Simulation summary

SevenNet-l3i5 (machine-learned potential) predicts that the (110) facet of Ni2TaHf3 in Fmm2, orthorhombic (t_film = 4.4 Å) has a surface energy σ of 1.39 J/m^2.
r2SCAN gives Nb2CdBa3O9 in P-3m1, trigonal a minimum niobium–oxygen bond distance d_min of 1.91 angstrom, a minimum cadmium–oxygen bond distance d_min of 2.25 angstrom and a minimum barium–oxygen bond distance d_min of 2.91 angstrom.
r2SCAN predicts that GaZn4Ag2 in C2/m, monoclinic has a plasma energy ħω_p of 6.88 eV, a vF,rms of 11.6 ×10⁵ m/s, an electrical resistivity times electron MFP of 12.7 ×10⁻¹⁶ Ω m², a lowest plasma frequency ωp of 6.66 eV, a maximum plasma energy ħω_p of 7.18 eV and an electrical resistivity times electron mean free path (ρ·λ) for transport along the best axis of 12.1 ×10⁻¹⁶ Ω m².
When Cu2CdSnSe4 (I-42m) is measured, the band gap is 0.89 eV. HSE06 with spin-orbit coupling gives stannite Cu2CdSnSe4 in I-42m (on the r2SCAN structure) a calculated band gap Eg of 0.54 eV.
r2SCAN+SOC predicts that Fe2Ni2Ga in R-3m has an orbital moment of Fe with magnetisation in the [0.02 −0.02 1] direction of 0.039 Bohr magnetons, an orbital moment of Ni with magnetisation in the [0.02 −0.02 1] direction of 0.040 Bohr magnetons, a μ_orb of Fe (spins ∥ [110]) of 0.037 Bohr magnetons and a μ_orb of Ni (spins ∥ [110]) of 0.040 Bohr magnetons.
r2SCAN gives C16H24Br2O8 in P-1, triclinic a r2SCAN band gap without spin-orbit coupling of 3.33 eV.
r2SCAN predicts that RhGdSr3O6 in R-3c, rhombohedral (evaluated at temperature T = 600 K) has a frequency at which the normalised accumulated lattice thermal conductivity reaches 50% of 66 cm⁻¹ and a frequency at which the normalised accumulated lattice thermal conductivity reaches 90% of 181 cm⁻¹.
r2SCAN gives W80Ni20 glass (remark: a learned potential made the glass) a mass density of 17.366 g/cm³, a mean coordination number of 12.703, an average nearest-neighbor bond length of 2.806 angstrom and an energy of formation of 0.327 eV/atom.
r2SCAN+rVV10 shifted to the HSE06 gap gives C6H5BrN2O2 in Pna2_1, orthorhombic a refractive index along the a axis at 589 nm of 2.13, a refractive index along the b axis at 589 nm of 2.46 and a nc(589 nm) of 1.75.
r2SCAN+rVV10 with HSE06 band edges predicts that a Cd antisite on the In site in InCdAsS in R3m, rhombohedral has a (-1/0) level relative to the valence band maximum of 0.05 eV and a (-1/0) level's depth below the conduction band minimum of 0.87 eV.
r2SCAN predicts that the (100) facet of HfNiAs2 in P4/nmm, tetragonal (t_film = 5.7 Å) has a workfunction of 4.57 eV.
HSE06 predicts that FeIr2Rh in I-4m2 has an elastic stiffness constant C13 of 209.2 GPa, an elastic stiffness constant C33 of 495.3 GPa, an elastic stiffness constant C44 of 198.9 GPa, a highest spin moment of any atom of 3.613 Bohr magnetons, a Voigt-Reuss-Hill Poisson ratio ν_VRH of 0.276 and a vL (polycrystal) of 5.512 km s⁻¹.
r2SCAN gives Zn2Rh4CoHf in P4/mmm, tetragonal a shear modulus μ of 79.0 GPa, a Young's modulus of 210 GPa, a ν of 0.33, a ρ of 11.5 g/cm³, a bulk modulus (K) of 203 GPa and an A^U of 0.74.
PBEsol gives Hf2SrBaO6 in Fm-3m, cubic an effective mass of electrons of 0.47 m_e.
PBEsol predicts that ZnSbAs in P3m1 (-1.5% biaxial strain in the (0001) plane) has an average volume per atom of 20.7 Å³/atom.
r2SCAN gives AlCo2La2 in Cmmm, orthorhombic an average Bader charge of La of 1.22 e, an average Bader charge of Co of -0.86 e and an average Bader charge of Al of -0.72 e.
r2SCAN+rVV10 predicts that C2H8CaO6P2 in C2/c, monoclinic has a principal EFG component Vzz at the Ca site of 2.53 ×10²¹ V/m², a Ca quadrupolar asymmetry parameter ηQ of 0.97, an absolute value of the nuclear quadrupole coupling constant of calcium of 2.50 MHz, a highest nuclear quadrupole resonance frequency of calcium of 0.481 MHz, a principal EFG component Vzz at the C site of 0.22 ×10²¹ V/m² and a C quadrupolar asymmetry parameter ηQ of 0.86.
r2SCAN shifted to the HSE06 gap predicts that MgP6N12H4 in Cmce, orthorhombic has a long-wavelength refractive index of 1.93, an ε_inf of 3.71, an index of refraction at 589 nm of 1.95, a birefringence in the long-wavelength limit of 0.040, a refractive-index anisotropy at 589 nm of 0.046 and a V-number of 51.
r2SCAN gives CsIF4 in I4/mcm, tetragonal an effective mass of electrons of 1.10 m_e.
r2SCAN+rVV10 predicts that ZnTbCsSe3 in Cmcm, orthorhombic (evaluated at temperature T = 300 K) has a median vg (heat carriers, lowest-κ direction) of 0.99 km s⁻¹ and a median relaxation time of heat-carrying phonons along the lowest-κ direction of 15 ps.
r2SCAN+U predicts that MgMnTeO6 in P312 (at 300 K) has a median free path ℓ of the phonons that carry heat of 50 nm, a median speed of heat-carrying phonons of 3.7 km s⁻¹ and a κ-weighted median phonon relaxation time of 11 ps.
LDA predicts that In2Pu in Fd-3m, cubic (remark: doubtful: the average over energy may be far from the value at the Fermi level itself, and can even change the other way) has a DOS within ~0.2 eV of EF of 2.513 states/eV per atom.
r2SCAN+SOC gives positive charge carriers (holes) in rhombohedral WLaN3 (remark: The undoped crystal's own electrons and holes change the coefficient by 10 μV/K or more up to 10¹⁸ per cm³ at 900 K, and the second set's often at heavier doping and lower temperature too. Those values hang on the gap, and on giving electrons and holes the same relaxation time. r2SCAN usually makes a gap too narrow. HSE06 gives these bands a gap of 1.91 eV) a largest ratio of power factor to scattering time at 300 K of 17 ×10¹⁰ W/(m K² s), a largest ratio of power factor to scattering time at 600 K of 48 ×10¹⁰ W/(m K² s) and a largest ratio of power factor to scattering time at 900 K of 70 ×10¹⁰ W/(m K² s).
HSE06 predicts that Cu2W3 in I4/mmm, tetragonal has a DOS within ~0.2 eV of EF of 0.554 states/eV per atom, a GH of 83.50 GPa, an isotropic Young's modulus in the Voigt–Reuss–Hill (VRH) scheme of 224.4 GPa, an elastic stiffness constant C11 of 314.5 GPa, an elastic stiffness constant C12 of 216.2 GPa and an elastic stiffness constant C13 of 192.2 GPa.
r2SCAN gives AcLi2NaAs2 in P-3m1, trigonal an effective mass of electrons of 0.53 m_e.
r2SCAN+rVV10 predicts that NbCu2KSe4 in Ama2, orthorhombic has an electron effective mass along a of 0.98 m_e, a conduction-band effective mass along c of 1.9 m_e and an electron effective mass me* along the b direction of 18 m_e.
r2SCAN gives PtNi3Y2Ge4 in P-4m2, tetragonal a ρλ product along the least favorable axis of 19.1 ×10⁻¹⁶ Ω m² and a current spin polarisation P of 15 %.
r2SCAN predicts that Al3CuY2 in P6_3/mmc, hexagonal has a width of the hyperbolic region of 0.00 eV and a ⟨ε2^inter⟩ (800–2500 nm) of 36.
r2SCAN gives Pt3TaY2Si4 in P-4m2, tetragonal a calculated band gap Eg of 0.00 eV.
r2SCAN gives AlCu2RuSc4 in R-3m, rhombohedral a shear modulus μ of 46.9 GPa, a Young's modulus of 122 GPa, a ν of 0.30, a ρ of 5.17 g/cm³, a bulk modulus (K) of 102 GPa and an A^U of 0.45.
r2SCAN with HSE06's shift gives amorphous 55B2O3–26Al2O3–19Y2O3 (mol%) (remark: a learned potential made the glass) a calculated Tauc gap of 6.859 eV and an index of refraction at 633 nm of 1.665.
r2SCAN predicts that CuBa2TeO6 in P-1, triclinic has an elastic stiffness constant C24 of -3.2 GPa, an elastic stiffness constant C25 of -8.8 GPa, an elastic stiffness constant C26 of -2.9 GPa, an elastic stiffness constant C34 of 2.0 GPa, an elastic stiffness constant C35 of -4.4 GPa and an elastic stiffness constant C36 of -1.8 GPa.